{"compound": "SnSe₂", "space_group": "R-3m, No. 166", "method": "rVV10", "volume [Å3/atom]": 27.5, "observed": "SnSe2 (P-3m1): volume 25.73 Å³/atom (diffraction)"}